EuNbO3 [Imma] by DFT (r2SCAN) → saturation magnetic polarisation J_s 1.23 T, spin polarization of the density of states at the Fermi level 7 %
Ba2NdRuO6 [Fm-3m] by DFT (r2SCAN) → electric field gradient V_zz at Ba 0.163 ×10²¹ V/m², Ba-site field-gradient asymmetry parameter 0.00, abs(C_Q) for Ba 0.932 MHz, highest NQR transition frequency for Ba 0.466 MHz, electric field gradient V_zz at Ru 0.026 ×10²¹ V/m², Ru-site field-gradient asymmetry parameter 0.00
rhombohedral indium zinc sulfide, +0.5% biaxial strain parallel to (0001) by DD-RSH-CAM → calculated E_gap 1.51 eV; vs observed: unstrained ZnIn2S4 (R3m): band gap 2.86 eV (single crystal, optical absorption at room temperature)
LaY5Au4 [P4/mmm] by DFT (r2SCAN) (remark: metallic, and in good metals electrons carry most of the heat) → B/G 2.10, longitudinal wave velocity 3.40 km s⁻¹, transverse acoustic velocity 1.83 km s⁻¹, mean sound speed 2.05 km s⁻¹, Debye temperature T_D 207 K, minimum lattice thermal conductivity κ_min 0.45 W/(m·K)